DFT results

With MACE-MPA-0 (machine-learned potential), we obtain for HfZrHg2 [P4mm] (remark: without LO-TO splitting) a maximum zone-center phonon frequency (no LO-TO splitting) of 165 cm^-1. Calculations on WFe5 [P-62m] with hybrid DFT (HSE06) (remark: without LO-TO splitting) yield a maximum zone-center phonon frequency (no LO-TO splitting) of 313 cm^-1. Calculations on Ga2In2BN5 [Imm2] with DFT (PBEsol) (remark: without LO-TO splitting) yield a maximum zone-center phonon frequency (no LO-TO splitting) of 858 cm^-1. With DFT (r2SCAN), we obtain for Cu3AsS4 [P-43m] ((001) plane strained biaxially by +2.4%) (remark: without LO-TO splitting) a maximum zone-center phonon frequency (no LO-TO splitting) of 318 cm^-1. With MACE-MPA-0 (machine-learned potential), we obtain for Sc6Sn2O [P-3m1] (remark: without LO-TO splitting) a maximum zone-center phonon frequency (no LO-TO splitting) of 368 cm^-1. Calculations on Zn4Te3Se [Amm2] with DFT (r2SCAN) (remark: without LO-TO splitting) yield a maximum zone-center phonon frequency (no LO-TO splitting) of 202 cm^-1. With DFT (PBEsol), we obtain for Ba2AsTaO6 [Fm-3m] (remark: without LO-TO splitting) a maximum zone-center phonon frequency (no LO-TO splitting) of 774 cm^-1. Calculations on FrNa2AsS4 [I-42m] with DFT (r2SCAN) (remark: without LO-TO splitting) yield a maximum zone-center phonon frequency (no LO-TO splitting) of 402 cm^-1. With DFT (r2SCAN), we obtain for HgGa4As4Te [R3m] (remark: without LO-TO splitting) a maximum zone-center phonon frequency (no LO-TO splitting) of 263 cm^-1. Calculations on Cu2GeSSe2 [Cmc21] ((010) plane strained biaxially by -1.2%) with DFT (PBEsol) (remark: without LO-TO splitting) yield a maximum zone-center phonon frequency (no LO-TO splitting) of 324 cm^-1. With PET-OMat-S (machine-learned potential), we obtain for Sc2PtAg [P4/mmm] (remark: without LO-TO splitting) a maximum zone-center phonon frequency (no LO-TO splitting) of 248 cm^-1. As measured, BaSi2 (orthorhombic, Pnma) has a highest zone-centre phonon of 486 cm⁻¹ (film, Raman microscopy). With SOGGA, we obtain for BaSi2 [P4332] (remark: without LO-TO splitting) a maximum zone-center phonon frequency (no LO-TO splitting) of 382 cm^-1. Calculations on BaAgAuF6 [C2] (+4.5% shear strain between [001] and [010]) with hybrid DFT (HSE06) (remark: without LO-TO splitting) yield a maximum zone-center phonon frequency (no LO-TO splitting) of 627 cm^-1. With DFT (r2SCAN), we obtain for Sc3TlB [Pm-3m] (remark: without LO-TO splitting) a maximum zone-center phonon frequency (no LO-TO splitting) of 464 cm^-1. With DFT (r2SCAN), we obtain for Ga3AsBi2 [I-4m2] (remark: without LO-TO splitting) a maximum zone-center phonon frequency (no LO-TO splitting) of 227 cm^-1. Calculations on Mg3PBr3 [Pm-3m] with hybrid DFT (HSE06) (remark: without LO-TO splitting) yield a maximum zone-center phonon frequency (no LO-TO splitting) of 248 cm^-1. Calculations on CsGa(SeO3)2 [C2/m] with DFT (r2SCAN) (remark: without LO-TO splitting) yield a maximum zone-center phonon frequency (no LO-TO splitting) of 855 cm^-1. In the lab, Al2O3 (corundum, R-3c) shows a highest zone-centre phonon of 751 cm⁻¹ (ceramic, Raman backscattering). With DFT (r2SCAN), we obtain for Al2O3 [C2/m] (remark: without LO-TO splitting) a maximum zone-center phonon frequency (no LO-TO splitting) of 929 cm^-1. With DFT (r2SCAN), we obtain for BaBiTaO6 [P-31c] (remark: without LO-TO splitting) a maximum zone-center phonon frequency (no LO-TO splitting) of 709 cm^-1. Calculations on Zn2HfO4 [Cmmm] with PBE0 (remark: without LO-TO splitting) yield a maximum zone-center phonon frequency (no LO-TO splitting) of 698 cm^-1. Measurements on InN (F-43m) find a highest zone-centre phonon of 457 cm⁻¹ (film, Raman scattering). With GFN1-xTB (tight binding), we obtain for InN ((0001) plane strained biaxially by +0.75%) (remark: without LO-TO splitting) a maximum zone-center phonon frequency (no LO-TO splitting) of 427 cm^-1. Calculations on POFCl2 [P21/c] (P = 6 GPa) with HSE06+D3(BJ) (remark: without LO-TO splitting) yield a maximum zone-center phonon frequency (no LO-TO splitting) of 1360 cm^-1. With PET-OMat-S (machine-learned potential), we obtain for InGeTe2 [R-3m] (+1% uniaxial strain along [1-100]) (remark: without LO-TO splitting) a maximum zone-center phonon frequency (no LO-TO splitting) of 153 cm^-1. With DFT (r2SCAN), we obtain for LaZrBiO6 [P312] (using the LaZrSbO6 cell parameters) (remark: without LO-TO splitting) a maximum zone-center phonon frequency (no LO-TO splitting) of 659 cm^-1. Calculations on BaZnO2 [P3121] (uniaxial [1-100] strain of -2%) with rigid-ion Morse (force field) (remark: without LO-TO splitting) yield a maximum zone-center phonon frequency (no LO-TO splitting) of 729 cm^-1. With HISS, we obtain for CsSeO4 [P-1] (remark: without LO-TO splitting) a maximum zone-center phonon frequency (no LO-TO splitting) of 1048 cm^-1. Calculations on elpasolite Cs2NaUCl6 with r2SCAN+U (remark: has imaginary modes; without LO-TO splitting) yield a maximum zone-center phonon frequency (no LO-TO splitting) of 279 cm^-1. Measurements on BP (F-43m) find a highest zone-centre phonon of 794 cm⁻¹ (zinc blende, 300 K, Raman scattering). With B3LYP, we obtain for cubic BP (remark: without LO-TO splitting) a maximum zone-center phonon frequency (no LO-TO splitting) of 820 cm^-1. With PET-OMat-S (machine-learned potential), we obtain for YAsTe [P4/nmm] (P = 3 GPa) (remark: without LO-TO splitting) a maximum zone-center phonon frequency (no LO-TO splitting) of 193 cm^-1. In experiments on KClO3 (P21/m), the highest zone-centre phonon is 982 cm⁻¹ (Raman). Calculations on KClO3 phase II [R3m] with DFT (r2SCAN) (remark: without LO-TO splitting) yield a maximum zone-center phonon frequency (no LO-TO splitting) of 945 cm^-1. With DFT (r2SCAN), we obtain for ScInW2O8 [P-3m1] (P = 2 GPa) (remark: without LO-TO splitting) a maximum zone-center phonon frequency (no LO-TO splitting) of 1026 cm^-1. Calculations on Sn2Si7C [R3m] (-0.75% biaxial strain in the (0001) plane) with DFT (PBEsol) (remark: without LO-TO splitting) yield a maximum zone-center phonon frequency (no LO-TO splitting) of 714 cm^-1.